Simulation summary

* K2ZnTe2 [Ibam], antimony dopant on a tellurium site: the study of a defect (r2SCAN+rVV10, against HSE06's band edges) ΔHf of the defect at EF = E_VBM + Eg/2 in its most favorable growth limit 0.74 eV
* BiSbTe3 [P2/m], ultrathin sheet, 2 monolayers: PBE+D3(BJ) cleaving energy 0.45 J/m^2
* SiClF2 [P-1]: r2SCAN E_f -2.53 eV atom⁻¹
* Rb2TiO3 [Cmcm], gap: HSE06, wavelength: 589, thickness: 500: r2SCAN with independent particles and HSE06's gap difference in optical absorption threshold between polarizations 0.87 eV, linear absorption coefficient at a wavelength of 589 nm 0.00 per μm, electronic contribution to the relative permittivity at the independent-particle level 3.25, Abbe number 37.3
* Ba2As [I4/mmm]: r2SCAN+rVV10 crystal density 5.22 g/cm³, decomposition energy (negative if stable) 65 meV atom⁻¹, DOS(EF) 0.52 per eV per atom
* KAgO [I4/mmm]: r2SCAN+rVV10 E_f -0.89 eV atom⁻¹
* spinel ZnGa2O4 [Fd-3m]: HSE06@PBE computed band-gap energy 4.30 eV
* BaGe5 [P6/mmm], wavelength: 800, thickness: 10: PBEsol, from the optical spectrum intraband plasma frequency 7.15 eV
* Ga2Al2PAs3 [P-4m2], (001) biaxial strain, ε = +1%: PBEsol (remark: doubtful) mean electronic dielectric constant ε∞ 11.04, direction-averaged n(0) 3.322
* MoO3 [Pmc21]: r2SCAN magnetization M 0.00 μB per atom
* SiSSe [P3m1], ultrathin sheet, 5 monolayers: r2SCAN+rVV10 cleaving energy 0.31 J/m^2
* VNbCN [Pmm2], using the TaNbCN cell parameters: PBEsol density of states within about 0.2 eV of the Fermi energy 0.792 states/eV per atom, mean magnitude of the group velocity on the Fermi surface 2.439 10⁵ m/s, Drude ħω_p (rms average over x, y and z) 3.876 eV, orientationally averaged ρλ figure of merit 9.685 10⁻¹⁶ Ω m²
* CaMg2N2 [P-3m1], (0001) biaxial strain, ε = -2.4%: GW (G0W0@PBE) computed direct gap Eg,dir 3.289 eV; vs experimental value: unstrained CaMg2N2 (P-3m1): band gap 3.25 eV (powder, optical reflectance)
* TaMo3 [P4/mmm]: PBEsol (remark: without LO-TO splitting) ω_max(Γ) 256 1/cm
* AuS2 [C2/c]: r2SCAN+rVV10 magnetization M 0.00 μB per atom
* Ir2CS [P63/mmc]: PET-OMat-S (machine-learned potential) lowest zone-center optical phonon frequency (negative if imaginary) -100.4 1/cm